Calculated properties

MoO(P2O7) [C2/m]; r2SCAN+rVV10; C11: 36.8 GPa; C12: 25.5 GPa; C13: 31.6 GPa; C22: 257 GPa; C23: 106 GPa; C33: 265 GPa
trigonal MnAgAtO₆ [No. 149]; r2SCAN; ΔEf: -0.72 eV per atom
P-6m2 TaN(10-11) on I-42d AgInS2(110); r2SCAN+rVV10; minimum interfacial distance: 2.44 angstrom; interface dipole: -0.762 eV
monoclinic GaInAu₂O₆ [No. 15], at 300 kelvin; r2SCAN; median free path ℓ of the phonons that carry heat: 14 nm; median group velocity vg of the heat carriers: 2.6 km s⁻¹; κ-weighted median phonon relaxation time: 5.0 ps
MgZrInAl [Pmmm]; r2SCAN; abs. cross section per particle volume (small sphere in water, 400–700 nm): 13 μm²/μm³; abs. cross section per particle volume (small sphere in water, 700–1350 nm): 6.0 μm²/μm³
hexagonal Sn₃Pd₂RuMg₃(101̄0) surface [No. 189], 13.1 Å thick; HSE06; density of states within about 0.2 eV of the Fermi energy: 0.452 states/eV per atom
orthorhombic Ag₂SrSiS₄ [No. 23]; r2SCAN; B0: 51 GPa
triclinic C₁₅H₁₄N₄O₆ [No. 2]; r2SCAN+rVV10; volume per atom: 9.2 Å³ per atom
triclinic Mo₂RuSe₄ [No. 2], mobile holes (h⁺); HSE06 + SOC; S (600 K, doping 1e+18 cm⁻³): 537 uV/K; S (600 K, doping 1e+19 cm⁻³): 342 uV/K; S (600 K, doping 1e+20 cm⁻³): 169 uV/K; S (600 K, doping 1e+21 cm⁻³): 71 uV/K
monoclinic CoCaLiF₆ [No. 15]; r2SCAN+U (remark: elastically unstable); C11: 111 GPa; C12: 47.1 GPa; C13: 53.2 GPa; C22: 87.9 GPa; C23: 60.1 GPa; C33: 98.9 GPa
chalcopyrite BeSiAs₂; HSE06; computed Eg^dir: 1.65 eV; mass density: 4.12 g/cm3
rhombohedral AuAg₃Se₂ [No. 155]; PET-OMAD-S (machine-learned potential); frequency of the lowest Γ-point optical mode (negative values denote imaginary frequencies): 52.01 cm-1
tetragonal WCuBa₂O₆ [No. 139]; r2SCAN; computed bandgap energy: 1.40 eV
CaTa4O11 [P6322]; revPBE; volume per atom: 13.4 Å³ per atom [lab value: volume 12.84 Å³/atom (diffraction)]
cubic Zn₈TeSe₇ [No. 216]; r2SCAN+rVV10; magnetization M: 0.00 Bohr magnetons per atom
orthorhombic IrAlO₄ [No. 65]; r2SCAN; antiferromagnetic ordering temperature: 209 K; mean-field transition temperature TMF: 353 K; Weiss constant θ: -519 K; spin wave (SW) bandwidth WSW: 136 meV; maximum magnon propagation speed: 63 km s⁻¹; smallest spin wave velocity: 33 km s⁻¹